Experimental results

Q: What conventional cell volume has been measured for C11H10O2 (P21, Z = 2, 290 K, diffraction)?
A: 436 Å³.

Q: What conventional cell volume has been measured for YAl3B4O12 (R32, hexagonal axes, Z = 3, diffraction)?
A: 541 Å³.

Q: What conventional cell volume has been measured for ZnCu2SnSe4 (I-42m, 16 atoms per cell)?
A: 369 Å³.

Q: What conventional cell volume has been measured for CuV2S4 (cubic normal spinel, Fd-3m, 56 atoms per cell, 150 K, synchrotron powder XRD Rietveld)?
A: 947 Å³.

Q: What conventional cell volume has been measured for LiCaAlF6 (P-31c, 18 atoms per cell, single crystal)?
A: 209 Å³.

Q: What conventional cell volume has been measured for TiNiSn (half-Heusler, F-43m, 12 atoms per cell, powder)?
A: 208 Å³.

Task: give the experimental result for BiFeO3 (rhombohedrally distorted perovskite, R3c, 30 atoms per cell, 298 K, hexagonal axes).
Answer: conventional cell volume 374 Å³

Task: give the experimental result for Ca2Al2SiO7 (gehlenite, P-421m, 24 atoms per cell).
Answer: conventional cell volume 300 Å³

Task: give the experimental result for Na3Fe3P4O16 (C2/c, Z = 4, diffraction).
Answer: conventional cell volume 1320 Å³

Task: give the experimental result for LaAs (NaCl type, Fm-3m, 8 atoms per cell).
Answer: conventional cell volume 230 Å³